First-principles data

Calculations on La<sub>2</sub>Rh<sub>4</sub>Ge<sub>3</sub> (space group Cmce) with DFT-r2SCAN yield a mean imaginary part of the interband dielectric function from 800 to 2500 nm of 39.
With PET-OMat-S (machine-learned potential), we obtain for CoCN<sub>2</sub> (space group P6<sub>3</sub>/mmc) a VRH shear modulus G of 56.72 GPa, a polycrystalline Young's modulus (Hill) of 151.7 GPa, a C11 of 202.4 GPa, a C12 of 80.02 GPa, a C13 of 128.8 GPa and a C33 of 458.0 GPa.
With DFT-r2SCAN, we obtain for Sr3Mg4Pd4 (space group Immm) a formation energy of -0.53 eV/atom.
Calculations on LaCuAs<sub>2</sub> (space group Fmm2) with DFT-r2SCAN yield a La 5d projected DOS at the Fermi level (states/eV per La atom) of 0.12, a La 4f projected DOS at the Fermi level (states/eV per La atom) of 0.049, a Cu 3d projected DOS at the Fermi level (states/eV per Cu atom) of 0.086, an As 4s projected DOS at the Fermi level (states/eV per As atom) of 0.015 and an As 4p projected DOS at the Fermi level (states/eV per As atom) of 0.19.
Calculations on Mg<sub>3</sub>Al<sub>2</sub> (111) (space group P4<sub>1</sub>32) with DFT-r2SCAN yield a work function of 3.74 eV.
Calculations on C<sub>9</sub>H<sub>11</sub>ClCuN<sub>6</sub> (100) (space group Pmn2<sub>1</sub>) (H termination above H, CN, 2 C, 2 H, N and CuC<sub>3</sub>N<sub>2</sub>H<sub>3</sub>Cl) with r2SCAN+rVV10 yield a magnetization integrated within the sphere around each topmost Cu atom of 0.66 Bohr magnetons.
With DFT-PBEsol, we obtain for PbTe (space group P6<sub>3</sub>/mmc) (ε<sub>biax</sub> = -1.2% in the (11-20) plane) (remark: without LO-TO splitting) a highest optical phonon frequency at Γ of 109 cm⁻¹. Measurements on unstrained PbTe (rock salt, Fm-3m) find a highest zone-centre phonon of 18 cm⁻¹ (5 K, optical spectroscopy).
Calculations on Sr2CmRuO6 (space group P21/c) with DFT-r2SCAN yield a theoretical bandgap energy of 0.55 eV.
With DFT-r2SCAN, we obtain for Co–Fe–B–P amorphous alloy (42 at.% Co, 39 at.% Fe, 10 at.% B and 9 at.% P) (remark: a learned potential made the glass) a mass density ρ<sub>m</sub> of 7.72 g/cc.
With HSE06 + SOC, we obtain for holes in the valence band of SrZnSi (space group P6<sub>3</sub>/mmc) a Seebeck coefficient S at T = 600 K and doping concentration 1e+18 cm⁻³ of -5 uV/K, a Seebeck coefficient S at T = 600 K and doping concentration 1e+19 cm⁻³ of -4 uV/K, a Seebeck coefficient S at T = 600 K and doping concentration 1e+20 cm⁻³ of 7 uV/K and a Seebeck coefficient S at T = 600 K and doping concentration 1e+21 cm⁻³ of 31 uV/K.
With r2SCAN+rVV10, we obtain for GeSb<sub>4</sub>S<sub>7</sub> (space group P2<sub>1</sub>/m) an average self-force constant of Ge of 80 N/m, an average self-force constant of Sb of 120 N/m and an average self-force constant of S of 99 N/m.
With DFT-r2SCAN, we obtain for M-type GdTaO<sub>4</sub> (space group C2/c) a stiffness coefficient c<sub>46</sub> of -5.3 GPa.